First-principles data

| formula | symmetry | case | theory | result | experiment |
|---|---|---|---|---|---|
| wurtzite BeO | - | - | GGA-PBEsol | lowest q = 0 optical phonon frequency ν_opt (minus sign if imaginary) 323.7 cm-1; αV/3 (300 K) 4.341 ppm/°C; linear thermal expansion coefficient perpendicular to the c axis at 300 K 4.518 ppm/°C; linear expansion coefficient α∥c at 300 K 3.989 ppm/°C; average Grüneisen parameter at 300 K 0.910; isobaric heat capacity Cp at T = 300 K 25.88 J/(mol K) | linear thermal expansion coefficient 7.6 10⁻⁶/K (ceramic, 298 to 423 K), linear thermal expansion coefficient 7.8 10⁻⁶/K (in the basal plane, 301 to 747 K), linear thermal expansion coefficient 6.3 10⁻⁶/K (along c, 301 to 525 K), Grüneisen parameter 1.19 (298 K), heat capacity 26 J/(mol K) (ceramic, 300 K, 99.5% BeO) |
| CaCu5-type LaNi₅ | - | double counting: fixed, kelvin: 600 | PBEsol+DMFT at 600 K with a fixed double counting, paramagnetic | DMFT spectral gap in the paramagnetic state 0.0 eV; DMFT mass enhancement 1.7; DMFT Sommerfeld coefficient per mole of formula units 38.5 mJ/(mol K²); max. long-lived local moment mz (DMFT, PM phase) 0.2 μ_B; highest DMFT-calculated instantaneous local moment along the quantization axis 1.03 μ_B | LaNi5 (P6/mmm): band gap 0 eV (a metal, no gap), Sommerfeld coefficient 34.32 mJ/(mol K²) (from data at 1.6-4.2 K, heat capacity) |
| tetragonal F₂HK | - | at 8 GPa | PET-OMAD-S (machine-learned potential) | lowest q = 0 optical phonon frequency ν_opt (minus sign if imaginary) 64.43 cm-1; αV/3 (300 K) 23.47 ppm/°C; average Grüneisen parameter at 300 K 1.764; isobaric heat capacity Cp at T = 300 K 70.44 J/(mol K); standard entropy at 298.15 K 85.48 J/(mol K) | F2HK (I4/mcm) at ambient pressure: heat capacity 76.92 J/(mol K) (298.15 K, evaluated compilation), standard entropy 104 J/(mol K) (298 K) |
| H₆LiMgNi₂ | Fm3̄m, cubic | - | PBEsol, harmonic | PBEsol first phonon gap edge ratio (upper/lower, 1 if gapless) 2; PBEsol zero-point energy 122.2 meV/atom; S_vib (298 K, PBEsol) 134 J/(mol K); harmonic Cv(298 K) from PBEsol 144 J/(mol K) | - |
| zinc-blende ZnS | F-43m | - | GGA-PBEsol | αV/3 (300 K) 6.714 ppm/°C; average Grüneisen parameter at 300 K 0.825; isobaric heat capacity Cp at T = 300 K 45.18 J/(mol K); standard entropy at 298.15 K 58.56 J/(mol K) | linear thermal expansion coefficient 6.6 10⁻⁶/K (zinc blende, 298 K), Grüneisen parameter -0.14 (zincblende, low-temperature limit, from thermal expansion), heat capacity 46 J/(mol K) (sphalerite), standard entropy 57.7 J/(mol K) (sphalerite, 298.15 K) |
| half-Heusler CoSbTi | - | element: Sb | r2SCAN, harmonic | upper-to-lower edge frequency ratio of the lowest phonon band gap (r2SCAN, 1 if no gap) 1.12; DFT-r2SCAN zero point energy 39.2 meV/atom; r2SCAN phonon entropy Sph(298 K) 81.9 J/(mol K); molar heat capacity at constant volume at 298 K (harmonic, r²SCAN) 68.1 J/(mol K); average vibrational frequency of Sb (r2SCAN) 164 cm-1; single-axis r.m.s. atomic displacement √⟨u²⟩ of Sb at T = 298 K (r2SCAN meta-GGA) 0.061 Å | - |
| ordered Rb₀.₅K₀.₅Cl | P4/mmm, tetragonal | - | PET-OMAD-S (machine-learned potential) | αV/3 (300 K) 39.80 ppm/°C; average Grüneisen parameter at 300 K 1.624; isobaric heat capacity Cp at T = 300 K 51.72 J/(mol K); standard entropy at 298.15 K 91.06 J/(mol K) | - |
| CdZnO2 | R3m | - | GGA-PBEsol | lowest q = 0 optical phonon frequency ν_opt (minus sign if imaginary) 60.95 cm-1; αV/3 (300 K) 3.359 ppm/°C; average Grüneisen parameter at 300 K 0.468; isobaric heat capacity Cp at T = 300 K 83.40 J/(mol K); standard entropy at 298.15 K 104.76 J/(mol K) | - |